DFT results

Compound; Symmetry; Case; experiment; Theory; Remark; Result
Pd3RhCa4; P4/mmm; -; -; r²SCAN; -; "width of the hyperbolic frequency range 0.00 eV; mean imaginary part of the interband dielectric function from 800 to 2500 nm 36"
Cu2Pd6Ge; C2/m; -; -; r²SCAN; -; formation energy -0.23 eV/atom
CaAg2K2Cl6; C2/m; -; -; r2SCAN+rVV10; -; "average QTAIM atomic volume of K 22.2 Å^3; average QTAIM atomic volume of Ag 23.1 Å^3; average QTAIM atomic volume of Ca 13.0 Å^3; average QTAIM atomic volume of Cl 33.3 Å^3"
AlB2-type MgB2; -; temp. 600 K; -; r²SCAN; -; "force from third-order IFCs as % of that from second-order IFCs at classical thermal displacements 20; 100 × τ_4ph⁻¹/τ_total⁻¹ for heat-carrying modes 10; percentage contribution of tunneling to thermal conductivity 1"
Rh2Ca3Si4; C2/m; -; -; r²SCAN; -; mean imaginary part of the interband dielectric function from 800 to 2500 nm 22
Rh4PtAl5; P4/mmm; -; -; HSE; doubtful: it includes the strain energy of another functional's geometry; formation energy -1.29 eV/atom
InCo2Dy; Pmma; -; -; r²SCAN; -; volume 18.0 Å^3/atom
Pt3NiCaB; Cmmm; -; -; r²SCAN; -; g(E_F) 0.47 per eV per atom
ThCr2Si2-type Co2LaP2; I4/mmm; -; a = 3.814, c = 11.041 Å (tetragonal layered ThCr2Si2-type, powder, diffraction); GGA-PBEsol; -; "a-axis length 3.727 Å; c-axis length 11.07 Å"
NiAlIn; F-43m; -; -; BLYP; -; volume 18.6 Å^3/atom
marcasite RuP2; -; -; -; r²SCAN; -; electron effective mass 0.72 mₑ
ReFrBr6; C2/c; -; -; r2SCAN+rVV10; -; "size of the spin moment per rhenium atom with spin-orbit interaction included 1.36 μB; net spin moment with SOC 1.95 μB per formula unit"
cubic YN(100)/cubic SnTe(100) junction; -; -; -; r2SCAN+rVV10 with HSE06 band edges; -; "valence-band offset (YN minus SnTe) -1.44 eV; conduction-band offset (YN minus SnTe) -0.629 eV"
film of cubic ScPd3(100) on orthorhombic CuSbS2(001); -; -; -; r2SCAN+rVV10; this method failed a lab check: work of separation; interfacial work of separation 1.72 J/m2
VSiTe; P4/nmm; -; -; r2SCAN+rVV10; -; "smallest silicon–silicon separation d_min 2.43 Å; minimum V–Si interatomic distance 2.54 Å; minimum V–Te interatomic distance 2.79 Å"
MgCdTe2; Pmc21; Tb on Cd's site; -; HSE; 4f levels left out; "charge-state transition level (+1/-1) referenced to the VBM 2.28 eV; charge-state transition level (+1/-1) under the CBM 0.14 eV"